DFT results

[r2SCAN meta-GGA] Ba3In2O6 (No. 139): ΔEf = -2.41 eV/atom
[DFT (PBEsol)] rocksalt KH: vL (polycrystal) = 4.470 km s⁻¹, transverse acoustic velocity vT in polycrystalline form = 2.731 km s⁻¹, Debye temperature from elastic wave velocities = 322.1 K
[r2SCAN meta-GGA] YNi2P2 (No. 139): hyperbolic bandwidth = 0.00 eV, CIE 1976 a,b chroma = 1, color coordinate L* = 72, a* = 1, b* (yellowness/blueness) = 0.00, minimum principal-axis plasma energy ħω_p,min = 4.04 eV
[DFT-LDA] Li3Au (Fm-3m), -1.5% uniaxial strain along [001]: electronic DOS in a window of about ±0.2 eV centered on the Fermi energy = 0.326 states/eV per atom, avg. Fermi velocity vF = 7.280 10⁵ m/s, strain energy = 0.039 meV/atom, uniaxial stress (tension positive) = -0.065 GPa
[SevenNet-0 (machine-learned potential)] Sr3HfTi2O9 (No. 123), [001] axis strained by +2.4%, remaining dimensions unchanged: strain energy = 6.698 meV/atom, uniaxial stress (tension positive) = 6.681 GPa
[r2SCAN meta-GGA] ZrN (No. 221): atomic volume = 11.3 Å3/atom; vs lab value: ZrN (Fm-3m): volume 11.99 Å³/atom (diffraction)
[HSE06 hybrid DFT] ZrCl (No. 166): computed energy band gap = 0.00 eV
[PET-OMat-S (machine-learned potential)] RhCo2 (No. 12): G_VRH = 90.34 GPa, polycrystalline Young's modulus (Hill) = 212.1 GPa, polycrystalline Poisson's ratio ν (Hill average) = 0.174, vL (polycrystal) = 4.754 km s⁻¹, transverse acoustic velocity vT in polycrystalline form = 2.987 km s⁻¹, Debye temperature from elastic wave velocities = 426.8 K